Simulation summary

* cubic barium fluoride: DFT-LDA bulk modulus 73 GPa [experiment: bulk modulus = 58.06 GPa (298 K, ultrasonic)]
* Rh3Sb (Pm-3m): r²SCAN bulk modulus 227 GPa
* IrCu (P-6m2): PET-OMAD-S (machine-learned potential) bulk modulus 250 GPa
* TiCuGe (P63mc): r²SCAN bulk modulus 141 GPa
* TiW₃Al₂C₂ (P3m1): GGA-PBEsol bulk modulus 200 GPa
* rubidium uranate (I4/mmm): r²SCAN+rVV10 bulk modulus 65 GPa
* HfAuAl (P-6m2): r²SCAN bulk modulus 141 GPa
* RbLi₃I₄ (Pm-3m): GGA-PBEsol bulk modulus 17 GPa
* ZnTeO₄ (P2/c): MACE-MPA-0 (machine-learned potential) bulk modulus 116 GPa
* elpasolite Cs₂NaInF₆: GGA-PBEsol bulk modulus 39 GPa
* RbKCl₂ (P4/mmm): GGA-PBE bulk modulus 15 GPa [experiment: K0.5Rb0.5Cl (alloy, rock salt, Fm-3m): bulk modulus = 16.9 GPa (300 K, adiabatic, from single-crystal constants, resonance)]
* B₂C₂N (R-3m): r²SCAN bulk modulus 355 GPa